CaMg₃Al₈ (space group P3m1) by r²SCAN => lattice constant a 5.487 Å, lattice constant c 8.769 Å
NaClF₅ (space group Cmcm) by r²SCAN => unscreened plasma energy of free electrons 2.78 eV, least unscreened plasma energy over polarisations 0.03 eV, lowest plasmon 3.05 eV, interband onset 3.42 eV, width of clear window above plasmon 0.36 eV, sunlight absorbed by an opaque piece 67 %
MgIrCuZn (space group F4̄3m) by r²SCAN (remark: elastically unstable) => elastic constant (C11) 137 GPa, elastic constant (C12) 148 GPa, elastic constant (C44) 93.5 GPa
LaYIn₂ (space group P4/mmm) by r²SCAN => states at the Fermi level 0.51 per eV per atom
wurtzite BeO (space group P6₃mc), +1.8% shear strain between [11-20] and [1-100] by HSE06 => calculated band gap 9.62 eV [expt.: unstrained BeO (wurtzite, P63mc): band gap = 10.6 eV]
Li₂IrCl₆ (space group R3̄) by r²SCAN+rVV10 => nearest neighbours (Ir–Cl) 2.33 Å, nearest neighbours (Li–Cl) 2.51 Å
Tb₂O₂Te(102) [I4/mmm] with a BiCuS₂(100) [Pnma] overlayer by r²SCAN+rVV10 with HSE06 band edges (remark: 4f levels left out) => valence offset (film less substrate) -0.569 eV, conduction offset (film less substrate) -1.13 eV
Nb₃W₂V (space group P4/mmm) by GGA-PBEsol => calculated band gap 0.00 eV
ZrTi₂Ni₉ (space group R3̄m), p-type conduction by HSE06+SOC => highest power factor over relaxation time (300 K) 0.29 ×10¹⁰ W/(m K² s), highest power factor over relaxation time (600 K) 4.5 ×10¹⁰ W/(m K² s), highest power factor over relaxation time (900 K) 12 ×10¹⁰ W/(m K² s)
Cu₂NiGeS₄ (space group C2) by r²SCAN => mean electron effective mass 2.50 electron masses
USnBr₆ (space group P1̄) by r²SCAN+rVV10 => bulk modulus 10 GPa
GaGeTe (space group R3̄m) by r²SCAN+rVV10 => shear modulus 22.7 GPa, Young's modulus 55.5 GPa, Poisson ratio 0.22, density 5.40 g/cm³, hydrostatic bulk modulus 29.4 GPa, universal anisotropy index 1.6 [expt.: density = 5.46 g/cm³ (rhombohedral, calculated from lattice parameters, X-ray)]
NH₄VO₂(HPO₄) (space group Pca2₁) by r²SCAN+rVV10 => field gradient Vzz (N) -0.40 ×10²¹ V/m², field gradient's asymmetry (N) 0.77, quadrupole coupling size (N) 0.200 MHz, highest NQR line (N) 0.189 MHz, field gradient Vzz (V) -5.53 ×10²¹ V/m², field gradient's asymmetry (V) 0.46
ZnS(100) [F4̄3m]/Rh₂O₃(100) [Pbcn] stack by r²SCAN+rVV10 => work of separation 1.99 J/m², shortest distance across 2.01 Å, interface dipole -0.233 eV
Y2PdGa (space group P21/m) by r²SCAN => mean Bader charge (Y) 1.60 e, mean Bader charge (Pd) -1.84 e, mean Bader charge (Ga) -1.36 e
Sc₂RuZn₄ (space group P4/nmm), (100) surface, 13.4 Å film by r²SCAN => density of states within about 0.2 eV of the Fermi level 0.264 states/eV per atom